DFT results

Al₁₂V (space group Im-3) was studied in r²SCAN, where its B0 equals 90 GPa.

AlLa₂Pd₂ (space group C2/c) was studied in r²SCAN, where its wavelength at the reflectance minimum equals 400 nm and its reflectivity at the bottom of the spectral dip equals 38 %.

Within PBEsol, Heusler Fe₂MnSi (-1.5% biaxial strain parallel to (001)) is found to have a cell volume per atom of 10.6 Å^3/atom. When unstrained Fe2MnSi (Fm-3m) is measured, the volume is 10.92 Å³/atom (diffraction).

O₄Sn₃ (space group P4₂/mbc) was studied in r²SCAN, where its high-frequency relative permittivity equals 5.15, its ionic dielectric constant equals 7.82, its index of refraction (n) equals 2.27, its double refraction equals 0.033, its sub-bandgap reflectance equals 0.151 and its electronic polarizability volume equals 16.2 Å³ per formula unit.

Within r2SCAN+rVV10, AuBiK₂ (space group Cmcm) is found to have an elastic shear modulus of 8 GPa and a Young's modulus (Y) of 22 GPa.

rutile HfO₂ was studied in r2SCANh, where its theoretical Eg equals 5.45 eV. Experimentally, HfO2 (phase not stated) has a band gap of 6.0 eV.

Ru₃TiZr₂ (space group P4/mmm) was studied in r²SCAN, where its elastic constant C11 equals 381 GPa, its elastic constant C12 equals 106 GPa, its elastic constant C13 equals 116 GPa, its elastic constant C33 equals 381 GPa, its elastic constant C44 equals 71.7 GPa and its elastic constant C66 equals 72.6 GPa.

Within r2SCAN+rVV10, amorphous SiO₂-P₂O₅ (molar ratio 86.4:13.6) (remark: a learned potential made the glass) is found to have a 300 K min. thermal conductivity (Cahill-Pohl) of 1.0 W m-1 K-1, a Cahill–Pohl κ_min in the high-temperature limit of 1.2 W m-1 K-1, a vL of 5.57 km s⁻¹ and a transverse sound velocity of 3.39 km s⁻¹.

B3 AlSb (110) on a trigonal MgCl₂ (0001) substrate was studied in r2SCAN+rVV10, where its work of interfacial separation equals 0.134 J m⁻², its smallest cross-interface atomic separation equals 3.72 Å and its interface dipole equals 0.0652 eV.

Lu3AlO6 (space group Cmc21) was studied in r²SCAN (remark: signs depend on the cell's orientation), where its e15 component of the piezoelectric stress tensor equals 0.41 C m⁻², its e24 component of the piezoelectric stress tensor equals 0.24 C m⁻², its e31 component of the piezoelectric stress tensor equals -0.06 C m⁻², its e32 component of the piezoelectric stress tensor equals -0.36 C m⁻² and its e33 component of the piezoelectric stress tensor equals 0.45 C m⁻².

CGeSi₃Sn₅ (space group Cm) was studied in r²SCAN, where its shortest Si–neighbor distance in the first coordination shell equals 2.403 Å and its longest Si–neighbour distance in the first coordination sphere equals 2.638 Å.

Within r2SCAN+rVV10, the CuZn (110)–B-ended ScB₂ (11−21) interface is found to have a work of separation (WoS) of 3.22 J m⁻², a work of adhesion (lesser of the work of separation and twice the metal surface energy) of 3.22 J m⁻², a θc of 7 degrees and an interfacial distance of 1.44 Å.

Within r²SCAN, amorphous B₄₀Mo₃₄W₁₆Si₁₀ (remark: a learned potential made the glass) is found to have a harmonic heat capacity at 100 K of 0.132 J g⁻¹ K⁻¹, a harmonic heat capacity at 150 K of 0.190 J g⁻¹ K⁻¹, a harmonic heat capacity at 200 K of 0.231 J g⁻¹ K⁻¹, a harmonic heat capacity at 250 K of 0.261 J g⁻¹ K⁻¹, a harmonic heat capacity at 300 K of 0.283 J g⁻¹ K⁻¹ and a harmonic heat capacity at 400 K of 0.310 J g⁻¹ K⁻¹.

A pair made of a Ti-on-Al substitution and a Ga-on-Al substitution in AlN was studied in r²SCAN, where its E_rel (lowest found at r = 4.37 Å, q = +1, zero at the nearest pair) equals 0.00 eV.

GaRhTa (space group Pnma) (spin-orbit: if heavy) was studied in the bands' velocities (r2SCAN, with PBEsol's spin-orbit correction), where its r2SCAN plasma energy including any spin-orbit correction equals 2.91 eV.

Na2Ag3Br8 (space group C2/m) was studied in r2SCAN+rVV10, where its degree of spin polarization of the current equals 3 %.

Electrons in Sr2MgBiSb (space group Cmc21) was studied in r2SCAN+SOC (remark: The undoped crystal's own electrons and holes change the coefficient by 10 μV/K or more up to 10¹⁸ per cm³ at 900 K, and the second set's often at heavier doping and lower temperature too. Those values hang on the gap, and on giving electrons and holes the same relaxation time. r2SCAN usually makes a gap too narrow. HSE06 gives these bands a gap of 0.88 eV), where its (PF/τ)_max (300 K, abs(S) ≥ 100 μV/K) equals 3.7 ×10¹⁰ W/(m K² s), its (PF/τ)_max (600 K, abs(S) ≥ 100 μV/K) equals 9.9 ×10¹⁰ W/(m K² s) and its (PF/τ)_max (900 K, abs(S) ≥ 100 μV/K) equals 22 ×10¹⁰ W/(m K² s).

Sr2OTe (space group P4/nmm) was studied in r2SCAN+rVV10, where its 1D u_rms(Sr) at 0 K equals 0.044 Å, its 1D u_rms(O) at 0 K equals 0.060 Å and its 1D u_rms(Te) at 0 K equals 0.041 Å.

C4H6ON2S2 (space group P-1) was studied in r2SCAN+rVV10, where its total magnetic moment per atom equals 0.00 μB per atom.

Ba₃In (space group P6₃/m) (gap: HSE06, wavelength: 365, period: 100, width: 30, height: 150) was studied in Meep, on PBEsol, where its WGP extinction ratio at 365 nm equals 17.0 dB and its transmission of the wire grid at 365 nm equals 62 %.

PbRu₂S₆ (space group P-31m) (at 6 GPa) was studied in SCAN+rVV10, where its cell volume per atom equals 17.6 Å^3/atom.

Within r²SCAN, KPt₂S₃ (space group R-3m) (calculated at 600 K) is found to have a lattice component of thermal conductivity (κl) of 1.6 W m-1 K-1, an isotopically pure κph of 1.6 W m-1 K-1, a κ_lat (grain size 100 nm) of 1.3 W m-1 K-1, a lattice thermal diffusivity (D_lat) of 0.94 mm²/s, a constant-volume heat capacity of 1.74 MJ/(m³ K) and a heat-capacity-weighted anharmonic linewidth-to-frequency ratio in percent of 3.0.

half-Heusler CoSbTi was studied in r2SCAN shifted to the HSE06 gap, where its absorption coefficient at 589 nm from direct transitions equals 0.00 per μm and its limiting efficiency of a 0.5-micrometre-thick solar cell based on the direct absorption spectrum equals 7.4 %.

CoGa₂La (space group Cmmm) was studied in r²SCAN, where its average Bader charge of La equals 1.47 e, its average Bader charge of Co equals -0.53 e and its average Bader charge of Ga equals -0.47 e.

Within r²SCAN, BiGdO₃ (space group R-3) (calculated at 300 K) is found to have a κL along a in a single 100 nm grain of 2.6 W m-1 K-1, a lattice thermal conductivity κL of an individual 100 nm crystallite along the b axis of 2.6 W m-1 K-1 and a single-grain lattice thermal conductivity κl (c axis, 100 nm grain) of 2.1 W m-1 K-1.

Within a dielectric-dependent hybrid+SOC, β-Al₀.₂₅In₀.₅Ga₁.₂₅O₃/β-Al₁.₂₅In₀.₅Ga₀.₂₅O₃ on a (010) β-Al₀.₂₅In₀.₅Ga₁.₂₅O₃ substrate (remark: this method failed a lab check: barrier for holes) is found to have a hole barrier from β-Al₀.₂₅In₀.₅Ga₁.₂₅O₃ into β-Al₁.₂₅In₀.₅Ga₀.₂₅O₃ of 0.224 eV.

Within B3LYP, Heusler HfRu₂Sn (space group Fm-3m) is found to have an E_form of -0.76 eV per atom.

Within a learned potential, amorphous Si₀.₄₉La₀.₂₉Sc₀.₂₂O₁.₄₅N₀.₂ is found to have a ρ of 4.108 g/cm3, an atom density of 72.865 atoms/nm³ and a mean cation coordination number of 5.364.

Within r2SCAN+rVV10 with HSE06 band edges, tetragonal Ba₂HfS₄ (001) on cubic Ge (111) is found to have a hole barrier from Ba₂HfS₄ into Ge of -2.22 eV and an electron barrier from Ge into Ba₂HfS₄ of -1.26 eV.

Within HSE06, Ba₃GaI₂ (space group C2/m) is found to have a theoretical Eg of 0.00 eV.

Within PET-OMAD-S (machine-learned potential), Al₂As₄Sr₃ (space group C2/m) is found to have a B0 of 36 GPa.

Na2GaAlTe4 (space group I-4) was studied in r2SCAN+rVV10, where its energy above the ground-state hull equals 15 meV per atom, its E_coh per atom equals 3.13 eV per atom, its mass density equals 4.12 g/cm3 and its formation enthalpy with spin-orbit coupling equals -0.737 eV per atom.